{"formula": "Rb2HgO2", "sg": "I4/mmm", "xc": "r2SCAN", "calculated spin-orbit-corrected direct band-gap energy [eV]": 2.59}
{"formula": "AgAl4", "sg": "R-3m", "case": "-1% strain applied along the [11-20] axis", "xc": "PET-OMAD-S (machine-learned potential)", "minimum optical phonon frequency ω_min at the Γ point (imaginary modes negative) [cm^-1]": 72.17}
{"formula": "Li2PdO2", "sg": "Immm", "case": "300 K", "xc": "r2SCAN", "median speed of the phonons responsible for heat conduction along the hardest heat-flow direction [km s⁻¹]": 2.2, "median lifetime of heat-carrying phonons along the direction of lowest thermal conductivity [ps]": 17}
{"formula": "R-3c Al2O3(01-12) on R-3c AlF3(01-12)", "xc": "r2SCAN+rVV10 with HSE06 band edges", "valence band offset of Al2O3 with respect to AlF3 [eV]": 2.19, "conduction band offset of Al2O3 with respect to AlF3 [eV]": -0.365}
{"formula": "La2AsTe", "sg": "R3m", "xc": "PBEsol", "remark": "without LO-TO splitting", "maximum zone-center phonon frequency (no LO-TO splitting) [cm^-1]": 177}
{"formula": "KYTiO4", "sg": "Pbcm", "xc": "r2SCAN with spin–orbit coupling", "spin-orbit-induced spin splitting in the valence band [meV]": 0.00, "valence-band spin-splitting coefficient α [eV Å]": 0.00, "conduction band spin-splitting energy [meV]": 0.00, "conduction-band spin-splitting coefficient α [eV Å]": 0.00}
{"formula": "keatite (SiO2)", "sg": "P43212", "observed": "SiO2 (P3221): optical gap = 8.5 eV (the onset of absorption, not the exciton's peak, at 80 K, by optical absorption, on a single crystal)", "xc": "HSE06", "calculated VBM–CBM gap [eV]": 7.6}
{"formula": "Al6P5As", "sg": "P3m1", "case": "pressurized to 1 GPa", "xc": "PET-OMAD-S+D3(BJ) (machine-learned potential)", "directionally averaged lattice thermal conductivity κL at 300 K [W/m·K]": 38.98, "lattice thermal conductivity perpendicular to the c axis at 300 K [W/m·K]": 45.05, "c-axis κ_lat at 300 K [W/m·K]": 26.85, "orientation-averaged phonon thermal conductivity at 300 K for isotopically pure material [W/m·K]": 38.98}
{"formula": "CoIrSb2", "sg": "P-3m1", "xc": "r2SCAN", "density of states at the Fermi level with spin-orbit coupling [per eV per atom]": 0.51}
{"formula": "Sr5Ga6O14", "sg": "P21/c", "case": "Ga vacancy, site 4e at 0.39 0.06 0.21, in the growth that favours it most", "xc": "r2SCAN with HSE06 band edges", "remark": "further charges may be stable", "midgap formation energy [eV]": 3.30}
{"formula": "Hf3TaRu2", "sg": "P4/mmm", "xc": "r2SCAN", "real part ε1 of the complex permittivity for 633 nm light": -0.32, "imaginary relative permittivity (2nk) at 633 nm": 24}
{"formula": "Sr16Bi2Zr3Ti11O48", "sg": "P1", "xc": "r2SCANh", "net magnetic moment μ [μ_B/atom]": 0.0}